| composition | unit cell volume [Å³], measured |
|---|---|
| C10H11NO2 (P-1, Z = 2, 120 K, diffraction) | 435 |
| YB12 (cubic D2f, Fm-3m, Z = 4) | 422 |
| CdO (NaCl type, Fm-3m, 8 atoms per cell, slightly oxygen-deficient, about CdO0.995) | 104 |
| TaH4C3N2F6 (P21/c, 64 atoms per cell, 223 K, diffraction) | 747 |
| MgSiO3 (Pbca, Z = 16, 299 K, X-ray powder diffraction) | 831 |
| Tm5Co4Si14 (P21/c, Z = 2, 293 K, diffraction) | 729 |
| GdH2 (Fm-3m, Z = 4, diffraction) | 149 |
| Si2Ag6O7 (C2/m, Z = 6, diffraction) | 1270 |
| Ca3SiO5 (R, R3m, Z = 9, powder, 1373 K, hexagonal axes, X-ray diffraction) | 1130 |
| Al (Fm-3m, 4 atoms per cell) | 65 |
| CaZrF6 (ordered ReO3 type, cubic, Fm-3m, 32 atoms per cell, 298 K) | 607 |
| Ag2F3 (orthorhombic KAgF3-type distorted perovskite, Pnma, 20 atoms per cell, Pnma setting, powder XRD) | 289 |
| Pb (fcc, Fm-3m, 4 atoms per cell, polycrystal, phase in warm-pressed Si-Pb(-Bi) compact, X-ray diffraction) | 122 |
| BaCrSi4O10 (P4/ncc, 64 atoms per cell, diffraction) | 910 |
| CsCoCl3 (P63/mmc, Z = 2, diffraction) | 271 |
| TiCo (Pm-3m, Z = 1, X-ray diffraction) | 27 |
| C3H2 (P-1, Z = 14, 173 K, diffraction) | 684 |
| Ti5Si3 (P63/mcm, Z = 2, diffraction) | 249 |
| Er2CuGe4O12 (P-1, Z = 1, diffraction) | 248 |
| ZrN (face-centred cubic, Fm-3m, 8 atoms per cell, powder, X-ray diffraction) | 95 |
| LiCu2Ge (Fm-3m, Z = 4, diffraction) | 204 |
| YbC6 (P63/mmc, 14 atoms per cell, powder) | 148 |
| GeH12C6Se2Cl2 (Cmc21, 92 atoms per cell, 120 K, diffraction) | 1110 |
| Mn3N2 (I4/mmm, Z = 2, powder, XRD Rietveld refinement) | 109 |